Au8OF6 [R-3] | PBEsol | volume: 15.2 Å³ per atom
tetragonal HgNa2S4Si [I-42m] | AM05 | volume: 24.3 Å³ per atom
monoclinic Ba2LaLuP4Pd4 [C2/m] | HSE06 | volume: 21.8 Å³ per atom
monoclinic Mn2P12W [C2/c] | r²SCAN | volume: 14.4 Å³ per atom
LaAgSn [F-43m] | PBEsol | volume: 27.2 Å³ per atom
monoclinic Ba4Bi3O12Tl [C2/m] | r²SCAN | volume: 16.2 Å³ per atom
orthorhombic CaO4Ti2 [Pmmn] | r2SCAN+U | volume: 12.5 Å³ per atom [observed: CaO4Ti2 (Cmcm): volume = 10.87 Å³/atom (diffraction)]
tetragonal CuIn8Y2 [P4/mmm] | r²SCAN | volume: 23.7 Å³ per atom
Ag3InGeO5 [C2/m] | r²SCAN | volume: 13.5 Å³ per atom
hexagonal RhRu5 [P-62m] | r²SCAN | volume: 13.5 Å³ per atom
Cu3Si3B2 [P1] | r²SCAN | volume: 13.4 Å³ per atom
tetragonal CsN4RbTaV [I-4] | r²SCAN | volume: 19.1 Å³ per atom
tetragonal AgAl3Bi2Se2 [P-4m2], external pressure of 3 GPa | HSE06 | volume: 26.9 Å³ per atom
L12 GePt3 | r²SCAN | volume: 15.2 Å³ per atom
tetragonal At3Ga2 [I41/amd] | PBEsol | volume: 34.8 Å³ per atom
BaCaAg2Zn2 [P-3m1] | PET-MAD-S 1.6 (machine-learned potential) | volume: 25.4 Å³ per atom
hexagonal As4Fe6Y [P-6m2] | r²SCAN | volume: 14.8 Å³ per atom
cubic MgO6Pb2Re [Fm-3m] | r²SCAN | volume: 12.6 Å³ per atom
rhombohedral AgIr3Sr2 [R-3m] | SG4 | volume: 19.3 Å³ per atom
Al2Ga2SnO8 [C2/m] | r²SCAN | volume: 11.2 Å³ per atom
CrFe3 [Pmmn] | r²SCAN | volume: 10.2 Å³ per atom
triclinic Al3Ga3Os5Ru4Si9 [P-1] | r²SCAN | volume: 14.1 Å³ per atom
cubic CSnTi3 [Pm-3m] | SG4 | volume: 14.8 Å³ per atom
tetragonal InNi2Y5 [I4/mcm] | r²SCAN | volume: 24.9 Å³ per atom
trigonal GeMn9Si2 [P-3m1] | HSE06 (remark: doubtful) | volume: 16.4 Å³ per atom
orthorhombic Nb3Ni4Ru5 [Pmmm] | HSE06 | volume: 13.2 Å³ per atom
tetragonal Cl2CuK [I-42d], biaxially strained by +0.75% in the (001) plane | r2SCAN+D4 | volume: 23.6 Å³ per atom
tetragonal bismuth oxide fluoride [I-4] | r²SCAN | volume: 19.0 Å³ per atom [observed: BiOF (P4/nmm): volume = 14.66 Å³/atom (diffraction)]
tetragonal Au5ScZn4 [P4/mmm] | r²SCAN | volume: 16.3 Å³ per atom
trigonal Ga3InSb4 [P3m1] | r²SCAN | volume: 30.4 Å³ per atom
3R-indium monoselenide | PET-OMat-S+D3(BJ) (machine-learned potential) | volume: 29.3 Å³ per atom
Pb2HfO4 [I4/mmm] | LDA | volume: 14.9 Å³ per atom